{"formula": "SmScO3", "sg": "Pnma", "xc": "GGA-PBE", "density [g/cm³]": 6.25, "energy above competing phases [meV/atom]": -1}
{"formula": "(001)-oriented cubic MnSe surface", "sg": "Fm-3m", "case": "5.2 Å thick layer", "xc": "GGA-PBE", "remark": "not the ground state", "net magnetic moment [μB/atom]": 2.35}
{"formula": "orthorhombic KInSn2", "sg": "P2_12_12_1", "xc": "HSE", "calculated least direct gap [eV]": 0.83, "calculated band gap with spin-orbit coupling [eV]": 0.53}
{"formula": "orthorhombic BeRh2O4", "sg": "Pnma", "xc": "r²SCAN", "net magnetic moment [μB/atom]": 0.00}
{"formula": "orthorhombic CuNbW2S6", "sg": "Amm2", "xc": "GGA-PBE", "calculated band gap [eV]": 1.02}
{"formula": "orthorhombic Sr2MgSb2", "sg": "Cmc2_1", "case": "spin polarisation off", "xc": "GGA-PBE", "volume [Å³/atom]": 34.6}
{"formula": "A15 Mo3Ge", "sg": "Pm-3n", "xc": "DFT-LDA", "density of states within about 0.4 eV of the Fermi level [states/eV per atom]": 0.497}
{"formula": "orthorhombic AgTe", "sg": "Pbca", "xc": "GGA-PBE", "net magnetic moment [μB/atom]": 0.00}
{"formula": "tetragonal TiO2", "sg": "P4_2/mnm", "case": "cell parameters taken from SnO2", "xc": "HSEsol", "calculated smallest direct gap [eV]": 2.874, "experimental value": "unstrained TiO2 (anatase, I41/amd): smallest direct gap = 3.5 eV"}
{"formula": "tetragonal Tl2CdSnSe4", "sg": "I-42m", "xc": "HSE", "calculated least direct gap [eV]": 1.11, "experimental value": "band gap = 1.32 eV (300 K, optical absorption)"}
{"formula": "KMnFeF7", "sg": "C2/c", "xc": "r2SCAN+U", "volume [Å³/atom]": 14.9}
{"formula": "rhombohedral Cd3ZnGe4O12", "sg": "R-3", "xc": "r²SCAN", "volume [Å³/atom]": 11.0}
{"formula": "Na-doped SnS (10^16 cm⁻³) grown at 500 °C with an anion share of 0", "xc": "VASP (PBEsol)", "log10 of the holes per cm³": 16.79, "log10 of the solubility per cm³": 20.13, "supersaturation [eV]": -0.783}
{"formula": "orthorhombic LiInSi2Se6", "sg": "Fdd2", "xc": "HSE", "calculated least direct gap [eV]": 2.78}
{"formula": "rhombohedral ordered Hf0.5Zr0.5Cl", "sg": "R3m", "xc": "r2SCAN+rVV10", "width of the hyperbolic range of photon energy [eV]": 0.00, "chroma C*": 8, "lightness L*": 64, "redness a*": 1, "yellowness b*": -8, "share of sunlight that a flat surface absorbs [%]": 67}
{"formula": "Y3Bi5O12", "sg": "I-43m", "xc": "HSE", "calculated least direct gap [eV]": 3.90, "calculated band gap with spin-orbit coupling [eV]": 3.80}